Compound, Space group, measured, Method, Volume [Å³/atom]
rock-salt TaC, "Fm-3m, No. 225", volume 11.04 Å³/atom (diffraction), PBEsol, 10.9